First-principles data

DD-RSH-CAM with spin-orbit coupling gives ZnCdSi₂As₄ [No. 82] a calculated band-gap energy of 1.73 eV.
PBEsol+D3(BJ) predicts that SnH2F2 [C2/c] has a calculated band-gap energy of 4.95 eV.
HSE06 hybrid DFT gives C₁₈H₁₀N₄O₄Zn [No. 2] a calculated band-gap energy of 3.67 eV.
HSE06 hybrid DFT predicts that AlInSb₂ [No. 115] has a calculated band-gap energy of 1.27 eV.
r2SCAN meta-GGA gives CuMn [No. 129] a calculated band-gap energy of 0.00 eV.
HSE06 hybrid DFT predicts that InFeLu₂ [No. 123] (using the Sc₂FeIn cell parameters) has a calculated band-gap energy of 0.00 eV.
Experiment gives CuAl0.5Ga0.5Se2 (alloy) a band gap of 2.21 eV (single crystal, 10 K, from A exciton series, wavelength-modulated reflectivity). HSE06 hybrid DFT predicts that AlGaCu₂Se₄ [No. 42] has a calculated band-gap energy of 1.40 eV.
Measurements on TaYO4 (P2/c) find a band gap of 5.1 eV (powder, absorption edge and luminescence excitation). PBEsol-1/2 gives M'-TaYO₄ [No. 13] (single point on the r2SCAN geometry) a calculated band-gap energy of 5.97 eV.
HSE06 hybrid DFT predicts that spinel Ti₂MgS₄ has a calculated band-gap energy of 0.86 eV.
r2SCAN meta-GGA predicts that LaY5Se6 [C2/m] has a calculated band-gap energy of 0.00 eV.
HSE06 hybrid DFT gives V₂CaO₆ [No. 162] a calculated band-gap energy of 3.09 eV.
HSE06 hybrid DFT gives Al₃Sr₅F₁₉ [No. 87] a calculated band-gap energy of 9.30 eV.
HSE06 hybrid DFT predicts that AlSe [No. 186] has a calculated band-gap energy of 1.84 eV.
r²SCAN+rVV10 gives KNaHgSe2 [P2/c] a calculated band-gap energy of 2.03 eV.
r²SCANh predicts that Ag4MnIr3(SO4)8 [P-1] has a calculated band-gap energy of 0.95 eV.
DFT-LDA gives Hg₂STe [No. 115] ((001) biaxial strain, ε = +1%) a calculated band-gap energy of 0.00 eV.
HSEsol gives AgAuBa₂As₂ [No. 38] a calculated band-gap energy of 0.00 eV.
HSE06 hybrid DFT predicts that VZr₂YO₈ [No. 121] has a calculated band-gap energy of 4.00 eV.
WC gives GaTlF₆ [No. 148] ((0001) biaxial strain, ε = -1.5%) a calculated band-gap energy of 2.94 eV.
optB86b-vdW predicts that NbW3 [Immm] has a calculated band-gap energy of 0.00 eV.
DD-r²SCANH gives Ba2TlTaO6 [Fm-3m] (on the lattice of Ra2TlTaO6) a calculated band-gap energy of 4.30 eV.
r²SCAN+rVV10 predicts that GaIn₃P₃As [No. 38] has a calculated band-gap energy of 0.87 eV.
DD-RSH-CAM gives Cd8Se3Te5 [P3m1] a calculated band-gap energy of 1.38 eV.
r²SCAN+rVV10 predicts that LuKRb₂I₆ [No. 225] has a calculated band-gap energy of 3.92 eV.